{"compound": "Ga3Al2AsSb4", "space_group": "Imm2", "system": "+0.75% uniaxial strain along [010]", "method": "r2SCAN meta-GGA", "lowest Γ-point phonon frequency excluding acoustic modes (imaginary reported as negative) [cm-1]": 49.01}
{"compound": "KSnH", "space_group": "Ama2", "method": "r2SCAN meta-GGA", "lowest Γ-point phonon frequency excluding acoustic modes (imaginary reported as negative) [cm-1]": 40.45}
{"compound": "ordered Zr0.75Hf0.25Al2", "space_group": "P3m1", "method": "MACE-MPA-0 (machine-learned potential)", "lowest Γ-point phonon frequency excluding acoustic modes (imaginary reported as negative) [cm-1]": 90.96}
{"compound": "CrMgF6", "space_group": "R-3", "method": "r2SCAN meta-GGA", "lowest Γ-point phonon frequency excluding acoustic modes (imaginary reported as negative) [cm-1]": 117.3}
{"compound": "HgZn3Se3Te", "space_group": "P3m1", "method": "PET-OMat-S (machine-learned potential)", "lowest Γ-point phonon frequency excluding acoustic modes (imaginary reported as negative) [cm-1]": 22.85}
{"compound": "CdIn4P4Se", "space_group": "R3m", "method": "r2SCAN meta-GGA", "lowest Γ-point phonon frequency excluding acoustic modes (imaginary reported as negative) [cm-1]": 32.71}
{"compound": "MnAuO2", "space_group": "C2/m", "system": "lattice fixed to that of AgMnO2", "method": "GGA-PBEsol", "lowest Γ-point phonon frequency excluding acoustic modes (imaginary reported as negative) [cm-1]": 98.10}
{"compound": "tetragonal scheelite bismuth vanadium tetraoxide", "method": "r2SCAN meta-GGA", "lowest Γ-point phonon frequency excluding acoustic modes (imaginary reported as negative) [cm-1]": 55.49}
{"compound": "NiMgP", "space_group": "P4/nmm", "method": "PET-OMat-S (machine-learned potential)", "lowest Γ-point phonon frequency excluding acoustic modes (imaginary reported as negative) [cm-1]": 130.8}
{"compound": "CaYCu2Ge2", "space_group": "P-3m1", "method": "PET-OMat-S (machine-learned potential)", "lowest Γ-point phonon frequency excluding acoustic modes (imaginary reported as negative) [cm-1]": 55.79}
{"compound": "thallium trichlorostannate", "space_group": "R-3", "method": "DFT-LDA", "lowest Γ-point phonon frequency excluding acoustic modes (imaginary reported as negative) [cm-1]": 37.37}
{"compound": "zinc orthogermanate", "space_group": "I-42d", "system": "under an applied pressure of 9 GPa", "lab value": "Zn2GeO4 (hexagonal, R-3) at ambient pressure: refractive index = 1.802 (at 589 nm, along c)", "method": "r2SCAN meta-GGA", "lowest Γ-point phonon frequency excluding acoustic modes (imaginary reported as negative) [cm-1]": 73.09, "average ε_∞": 3.597, "static refractive index n(0) averaged over directions": 1.897, "optical anisotropy Δn (n_e − n_o)": -0.021}
{"compound": "CaC2-type yttrium dicarbide", "system": "(001) plane strained biaxially by -2%", "method": "HISS", "lowest Γ-point phonon frequency excluding acoustic modes (imaginary reported as negative) [cm-1]": 374.1}
{"compound": "Na2SnCd2Te4", "space_group": "C2/m", "method": "HSE06 hybrid DFT", "lowest Γ-point phonon frequency excluding acoustic modes (imaginary reported as negative) [cm-1]": -44.85}
{"compound": "Y2MgSiO6", "space_group": "I4/m", "method": "GGA-PBEsol", "lowest Γ-point phonon frequency excluding acoustic modes (imaginary reported as negative) [cm-1]": -170.8, "average ε_∞": 4.363, "static refractive index n(0) averaged over directions": 2.089, "optical anisotropy Δn (n_e − n_o)": 0.109}
{"compound": "rutile germanium(IV) oxide", "space_group": "P4_2/mnm", "lab value": "electronic permittivity = 4.4 (along c), refractive index = 2.016 (crystalline, 6-coordinated Ge, at 589 nm, mean over crystal directions if anisotropic); GeO2 (hexagonal, P3121): size of the birefringence = 0.04", "method": "DFT-LDA", "lowest Γ-point phonon frequency excluding acoustic modes (imaginary reported as negative) [cm-1]": 148.7, "average ε_∞": 4.302, "static refractive index n(0) averaged over directions": 2.074, "optical anisotropy Δn (n_e − n_o)": 0.076}
{"compound": "In2Al2N2PAs", "space_group": "Pmm2", "system": "(100) plane strained biaxially by +2%", "method": "MACE-MPA-0 (machine-learned potential)", "remark": "doubtful: it relaxed to a cell whose proportions differ from the given one's by over 8%", "lowest Γ-point phonon frequency excluding acoustic modes (imaginary reported as negative) [cm-1]": 64.36}
{"compound": "ordered Ti2BiSb2.5As0.5", "space_group": "Amm2", "system": "(010) plane strained biaxially by +2.4%", "method": "GGA-PBEsol", "lowest Γ-point phonon frequency excluding acoustic modes (imaginary reported as negative) [cm-1]": 62.40}
{"compound": "SnGa2Ni2", "space_group": "P-3m1", "method": "HSE03", "lowest Γ-point phonon frequency excluding acoustic modes (imaginary reported as negative) [cm-1]": 94.15}
{"compound": "Ga2AgY3", "space_group": "P4/mmm", "system": "lattice fixed to that of Sc3AgGa2", "method": "PET-OMat-S (machine-learned potential)", "remark": "doubtful: it relaxed to a cell whose proportions differ from the given one's by over 8%", "lowest Γ-point phonon frequency excluding acoustic modes (imaginary reported as negative) [cm-1]": 94.20}
{"compound": "ordered TiS0.4Se1.2Te0.4", "space_group": "P3m1", "system": "(0001) plane strained biaxially by -1%", "method": "r2SCAN+rVV10", "lowest Γ-point phonon frequency excluding acoustic modes (imaginary reported as negative) [cm-1]": 15.59}
{"compound": "GaCr", "space_group": "P2_13", "method": "HSE06 hybrid DFT", "remark": "not the ground state; doubtful", "lowest Γ-point phonon frequency excluding acoustic modes (imaginary reported as negative) [cm-1]": -211.6}
{"compound": "Tl2MgTe4", "space_group": "R-3m", "method": "rVV10", "lowest Γ-point phonon frequency excluding acoustic modes (imaginary reported as negative) [cm-1]": 13.65}
{"compound": "Na2Cs2OAt2", "space_group": "I4/mmm", "method": "PBE0", "lowest Γ-point phonon frequency excluding acoustic modes (imaginary reported as negative) [cm-1]": -94.15}